Compound & Symmetry & System & Method & Remark & Atomic volume [Å^3/atom] & experimental value \\
\hline
Ba2ZnZrTe5 & Cmc21 & - & r²SCAN+rVV10 & - & 33.9 & - \\
C$_{19}$H$_{12}$ClN$_5$O$_2$S & P-1 & - & r²SCAN+rVV10 & - & 10.4 & - \\
YCoAl & Pnma & - & r²SCAN & - & 17.9 & - \\
CuAuBr$_4$ & C2/c & - & r²SCAN+rVV10 & - & 27.5 & - \\
Li$_3$PdSc$_3$O$_8$ & R-3m & - & r²SCAN & - & 10.6 & - \\
quadruple perovskite EuCu$_3$Mn$_4$O$_{12}$ & - & - & r²SCAN+U & - & 9.6 & - \\
RbAlSe$_2$ & I4/mcm & - & PBEsol & - & 27.3 & - \\
Sr$_5$EuMg$_2$Ag$_4$ & I4/mmm & - & HISS & - & 33.2 & - \\
CaPbCdHfO6 & R3 & - & r²SCAN & - & 13.8 & - \\
Ba$_3$GeS$_3$O$_2$ & Cmm2 & - & MACE-MPA-0 (machine-learned potential) & - & 26.8 & - \\
RuCuBi$_2$O$_6$ & R3 & at 4 GPa & HISS & not the ground state; doubtful & 12.6 & - \\
Ga$_3$SbTe$_2$ & P-3m1 & - & PBEsol & - & 23.9 & - \\
Nb3Au & Pm-3n & - & r²SCAN-L & - & 17.9 & volume 17.66 Å³/atom (diffraction) \\
CaCuSb & F-43m & - & PBEsol & - & 22.2 & CaCuSb (P63/mmc): volume 23.29 Å³/atom (diffraction) \\
Sc$_2$AlN$_3$ & Immm & at 10 GPa & HSE06 & - & 10.0 & - \\
Pd$_2$AuSn & P4/mmm & - & HSE06 & - & 16.9 & - \\
CsAgCdO$_2$ & C2/m & - & MACE-MPA-0 (machine-learned potential) & - & 23.0 & - \\
HfPdCuIn & F-43m & +4.5% biaxial strain in the (110) plane & r²SCAN & - & 17.6 & - \\
Lu$_{15}$IrO$_{24}$ & R-3 & - & r²SCAN & - & 13.9 & - \\
Th$_5$Pb$_4$ & P6$_3$/mcm & - & r²SCAN & - & 30.9 & - \\
MnPd$_3$Sb & P4/mmm & - & r²SCAN & - & 16.6 & - \\
AlGa3Te4 & Pm-3m & - & HSE06 & - & 24.9 & - \\
CaLaNi$_4$Ge$_4$ & P4/mmm & - & HSEsol & - & 16.4 & - \\
ScAgCu2F8 & I-4 & +1.2% biaxial strain in the (001) plane & HSE06 & - & 12.7 & - \\